Calculated properties

| formula | symmetry | system | experiment | method | mean atomic volume [Å³/atom] |
|---|---|---|---|---|---|
| Tl₃Cu₅O₄ | No. 14 | - | - | r2SCAN+U | 18.1 |
| LiLuPtGe | No. 216 | - | - | HSE06 hybrid DFT | 16.6 |
| dinitrogen oxide | No. 62 | 4 GPa | - | r2SCAN+D3(BJ) | 11.8 |
| TaNbAsP | Pmm2 | -1% biaxial strain in the (001) plane | - | DFT (PBEsol) | 16.1 |
| Fe₂CoMn₂Ni | No. 99 | - | - | r2SCAN+rVV10 | 12.3 |
| Zr₂TaNbGe₂ | No. 71 | +3% equibiaxial strain in (001) | - | HSE06 hybrid DFT | 19.3 |
| Rb₂ReBr₅F | No. 107 | - | - | r2SCAN+rVV10 | 30.3 |
| Sn3Bi2As6 | R3m | - | - | r2SCAN+rVV10 | 24.9 |
| Ag₂CuAu₉ | No. 12 | - | - | DFT (PBEsol) | 16.5 |
| Ti₅Si₄ | No. 62 | - | - | r2SCAN meta-GGA | 15.1 |
| MgTe | Fm-3m | - | MgTe (P63mc): volume = 32.42 Å³/atom (diffraction) | r2SCAN+D3(BJ) | 25.7 |
| tetragonal CoSe | P4/nmm | - | CoSe (P63/mmc): volume = 15.12 Å³/atom (diffraction) | r2SCAN+rVV10 | 18.5 |
| K2Li3Br5 | C2/m | - | - | HSE06 hybrid DFT | 27.8 |
| AuCr₂SbO₄ | No. 143 | - | - | r2SCAN+U+rVV10 | 13.7 |
| TiCrAs | No. 189 | - | - | DFT (PBEsol) | 13.6 |
| orthorhombic silver aluminium oxide | - | +1% uniaxial strain parallel to [010] | unstrained AgAlO2 (Pna21): volume = 12.73 Å³/atom (diffraction) | PET-MAD-S 1.6+D3(BJ) (machine-learned potential) | 12.7 |